Calculated properties

| crystal | space group | system | theory | result | observed |
|---|---|---|---|---|---|
| K2B12H3Br9 | #146 | - | r²SCAN | highest vibration at Γ, without the longitudinal shift 2674 cm⁻¹; strongest Raman line between 120 and 400 cm⁻¹ 192 cm⁻¹; scattering efficiency of the strongest Raman line between 120 and 400 cm⁻¹ 79.2 10⁻⁹ per cm and steradian; scattering efficiency of all the Raman lines between 120 and 400 cm⁻¹, longitudinal ones aside 178.1 10⁻⁹ per cm and steradian; share of the strongest Raman line between 120 and 400 cm⁻¹ in the spectrum's area 17 % | - |
| Tl2ZrCl6 | P21/c | - | r2SCAN+rVV10 | highest vibration at Γ, without the longitudinal shift 333 cm⁻¹; scattering efficiency of the strongest Raman line between 120 and 400 cm⁻¹ 229.3 10⁻⁹ per cm and steradian; scattering efficiency of all the Raman lines between 120 and 400 cm⁻¹, longitudinal ones aside 882.5 10⁻⁹ per cm and steradian; share of the strongest Raman line between 120 and 400 cm⁻¹ in the spectrum's area 25 % | - |
| V3H2 | #12 | - | r²SCAN | highest vibration at Γ, without the longitudinal shift 1911 cm⁻¹; lowest optical vibration 137 cm⁻¹; frequency of H in step with its own copies 1147 cm⁻¹ | - |
| LiYAu4 | #216 | - | r²SCAN | highest vibration at Γ, without the longitudinal shift 223 cm⁻¹; lowest optical vibration 25 cm⁻¹; frequency of Y in step with its own copies 99 cm⁻¹ | - |
| Sr(IO3)2 | P-3 | - | r2SCAN+rVV10 | highest vibration at Γ, without the longitudinal shift 796 cm⁻¹; strongest Raman line between 700 and 1400 cm⁻¹ 774 cm⁻¹; scattering efficiency of the strongest Raman line between 700 and 1400 cm⁻¹ 1127.9 10⁻⁹ per cm and steradian; scattering efficiency of all the Raman lines between 700 and 1400 cm⁻¹, longitudinal ones aside 1352.3 10⁻⁹ per cm and steradian; share of the strongest Raman line between 700 and 1400 cm⁻¹ in the spectrum's area 51 % | - |
| BaAuTl3 | #107 | - | r²SCAN | highest vibration at Γ, without the longitudinal shift 114 cm⁻¹; lowest optical vibration 21 cm⁻¹; frequency of Ba in step with its own copies 59 cm⁻¹ | - |
| PbSeF6 | #148 | - | r²SCAN | highest vibration at Γ, without the longitudinal shift 544 cm⁻¹ | - |
| InNbO4 | P2/c | - | r²SCAN | highest vibration at Γ, without the longitudinal shift 807 cm⁻¹; strongest Raman line between 120 and 400 cm⁻¹ 349 cm⁻¹; scattering efficiency of the strongest Raman line between 120 and 400 cm⁻¹ 147.0 10⁻⁹ per cm and steradian; scattering efficiency of all the Raman lines between 120 and 400 cm⁻¹, longitudinal ones aside 628.8 10⁻⁹ per cm and steradian; share of the strongest Raman line between 120 and 400 cm⁻¹ in the spectrum's area 12 % | highest zone-centre phonon 817 cm⁻¹ (powder, Raman spectroscopy) |
| anti-Ruddlesden-Popper Ba4Bi2O | - | - | r2SCAN+rVV10 | highest vibration at Γ, without the longitudinal shift 202 cm⁻¹ | - |
| TiO(SeO4) | #62 | window: 700 1400 | r2SCAN+rVV10 | highest vibration at Γ, without the longitudinal shift 1005 cm⁻¹ | - |
| InAsO4 | #82 | - | r2SCAN+rVV10 | highest vibration at Γ, without the longitudinal shift 860 cm⁻¹; strongest Raman line between 120 and 400 cm⁻¹ 397 cm⁻¹; scattering efficiency of the strongest Raman line between 120 and 400 cm⁻¹ 310.2 10⁻⁹ per cm and steradian; scattering efficiency of all the Raman lines between 120 and 400 cm⁻¹, longitudinal ones aside 376.8 10⁻⁹ per cm and steradian; share of the strongest Raman line between 120 and 400 cm⁻¹ in the spectrum's area 68 % | - |
| ScCl3 | #148 | - | r2SCAN+rVV10 | highest vibration at Γ, without the longitudinal shift 358 cm⁻¹; strongest Raman line between 120 and 400 cm⁻¹ 277 cm⁻¹; scattering efficiency of the strongest Raman line between 120 and 400 cm⁻¹ 201.3 10⁻⁹ per cm and steradian; scattering efficiency of all the Raman lines between 120 and 400 cm⁻¹, longitudinal ones aside 410.0 10⁻⁹ per cm and steradian; share of the strongest Raman line between 120 and 400 cm⁻¹ in the spectrum's area 45 % | - |
| KY(CN2)2 | #166 | - | r²SCAN | highest vibration at Γ, without the longitudinal shift 2242 cm⁻¹; strongest Raman line between 120 and 400 cm⁻¹ 136 cm⁻¹; scattering efficiency of the strongest Raman line between 120 and 400 cm⁻¹ 327.4 10⁻⁹ per cm and steradian; scattering efficiency of all the Raman lines between 120 and 400 cm⁻¹, longitudinal ones aside 609.0 10⁻⁹ per cm and steradian; share of the strongest Raman line between 120 and 400 cm⁻¹ in the spectrum's area 41 % | - |
| SrGa2Te4 | #97 | - | r²SCAN | highest vibration at Γ, without the longitudinal shift 234 cm⁻¹; frequency of the strongest infrared line 182 cm⁻¹; share of the strongest infrared line in the strength of all 44 %; strength of the strongest infrared line 585 km/mol per formula unit; strength per volume of all the infrared lines 5.64 km/mol per Å³ | - |
| TiV2B4C | #166 | - | r²SCAN | highest vibration at Γ, without the longitudinal shift 929 cm⁻¹; lowest optical vibration 205 cm⁻¹; root-mean-square frequency of the vibrations 535 cm⁻¹ | - |
| Cs2GeS3 | C2/m | - | r2SCAN+rVV10 | highest vibration at Γ, without the longitudinal shift 433 cm⁻¹; strongest Raman line between 120 and 400 cm⁻¹ 353 cm⁻¹; scattering efficiency of the strongest Raman line between 120 and 400 cm⁻¹ 322.6 10⁻⁹ per cm and steradian; scattering efficiency of all the Raman lines between 120 and 400 cm⁻¹, longitudinal ones aside 719.4 10⁻⁹ per cm and steradian; share of the strongest Raman line between 120 and 400 cm⁻¹ in the spectrum's area 31 % | - |